r2SCAN predicts that ThCr2Si2-type BaNi$_2$As$_2$ has a reflectance (450 nm) of 29 %, a reflectance (550 nm) of 33 %, a reflectance (633 nm) of 40 % and a reflectance (650 nm) of 42 %. r2SCAN predicts that tetragonal Cu4 Y1 (space group I4/mmm) has a volume of 15.2 Å³/atom. r²SCAN+rVV10 predicts that monoclinic Pd1 Se1 Te2 Y4 (space group P2/m) has an elastic constant (C44) of 48.2 GPa, an elastic constant (C55) of 42.6 GPa, an elastic constant (C66) of 35.4 GPa, an elastic constant (C15) of -15.2 GPa, an elastic constant (C25) of 21.2 GPa and an elastic constant (C35) of -0.9 GPa. r2SCAN predicts that hexagonal B8 Ir6 Ta7 (space group P6/m) has a bulk modulus of 323 GPa. a dielectric-dependent hybrid with spin–orbit coupling predicts that the SrZrO$_3$/Sr$_{0.5}$Ca$_{0.5}$HfO$_3$ heterojunction, coherently strained to (001)-oriented LaSc$_{0.75}$In$_{0.25}$O$_3$ (remark: this method failed a lab check: barrier for electrons) has an electron barrier from the first layer into the second of 0.633 eV. r²SCAN+rVV10 and r²SCAN gives tetragonal Ag1 Al2 Cu1 Te4 (space group I$\bar{4}$2m) (remark: signs depend on the cell's orientation) a piezoelectric strain coefficient (d14) of 0.7 pC/N and a piezoelectric strain coefficient (d36) of -0.2 pC/N. r2SCAN predicts that La4Ru2Ag3 (space group C2/c) has a states at the Fermi level of 0.78 per eV per atom. r²SCAN+U gives orthorhombic K2 Mo2 Ni1 O8 (space group Cmce) an elastic constant (C44) of 15.3 GPa, an elastic constant (C55) of 28.2 GPa and an elastic constant (C66) of 11.0 GPa. r2SCAN predicts that triclinic Hf2 N2 O1 (space group P1) has a mean longitudinal polar phonon of 77 meV. r²SCAN+rVV10 with HSE06 band edges gives a Sr-for-Ag substitution in monoclinic Ag2 Cd1 Se3 Si1 Te1 (space group Cm) a transition level above valence band (+1/0) of 1.19 eV and a transition level below conduction band (+1/0) of 0.02 eV. HSE06 gives cubic Co2 Fe1 Pb1 (space group Fm$\bar{3}$m) a volume of 14.4 Å³/atom. r2SCAN gives C15 HfW2 (space group Fd-3m) a plasma frequency of 4.62 eV, a rms Fermi velocity of 6.43 ×10⁵ m/s and a resistivity times mean free path of 16.2 ×10⁻¹⁶ Ω m². HSE06 with spin–orbit coupling gives electrons in 2H-MoTe2 (space group P63/mmc) a highest power factor over relaxation time (300 K) of 23 ×10¹⁰ W/(m K² s), a highest power factor over relaxation time (600 K) of 59 ×10¹⁰ W/(m K² s) and a highest power factor over relaxation time (900 K) of 83 ×10¹⁰ W/(m K² s). PET-OMAD-S (machine-learned potential) gives hexagonal CdS (remark: without LO-TO splitting) a top optical phonon of 295 cm-1. As measured, CdS (F-43m) has a highest zone-centre phonon of 246 cm⁻¹ (film, 4.1 nm, 100 K, in situ resonant Raman). r2SCAN gives Mg12Au2Ga5 (space group C2/m) a states at the Fermi level of 0.32 per eV per atom. r2SCAN gives SrEuH2Cl2 (space group P4mm) a site moments (Eu) of 6.73 μB. r²SCAN+rVV10 with HSE06 band edges predicts that a Sn-for-Ge substitution in rhombohedral GeTe (at the allowed chemical potentials that minimize its formation energy) has a formation energy with Fermi level at valence band top (charge 0) of 0.22 eV, a formation energy with Fermi level at valence band top (charge -1) of 1.25 eV and a formation energy with Fermi level at valence band top (charge -2) of 2.09 eV. r²SCAN with hybrid band edges gives Ge with an a-Al$_{0.9}$Si$_{0.1}$O$_{1.55}$ overlayer (remark: a learned potential made the glass; this method failed its lab check) an electron barrier of 2.883 eV and a hole barrier of 3.999 eV. PBEsol predicts that trigonal Ni1 O6 S1 Sr1 (space group P312) (+1% (0001) biaxial strain, out-of-plane dimension fixed) has a calculated band gap of 1.05 eV. r2SCAN predicts that monoclinic Cu3 Ti4 Zn2 (space group C2/m) has a states at the Fermi level per eV per atom of its element (Ti 3d) of 1.06, a states at the Fermi level per eV per atom of its element (Cu 3d) of 0.16 and a states at the Fermi level per eV per atom of its element (Zn 3d) of 0.018. r2SCAN predicts that orthorhombic Au1 Pd2 Ra2 (space group Cmmm) has an energy of formation of -0.56 eV/atom. mTASK predicts that rhombohedral Bi1 S3 Sc1 (space group R3c) (-0.8% uniaxial strain parallel to [1$\bar{1}$00]) has a calculated band gap of 2.64 eV. r2SCAN gives hexagonal Ag1 Cr1 S2(20$\bar{2}$1) (space group P6$_3$mc) (remark: may be polar) a surface energy of 0.64 J/m2. r²SCAN+rVV10 with HSE06 band edges predicts that LaLuO$_3$(001) covered by PaN(110) (remark: this method failed a lab check: a barrier's change between two metals on one substrate) has an electron barrier of 2.25 eV and a hole barrier of 4.31 eV.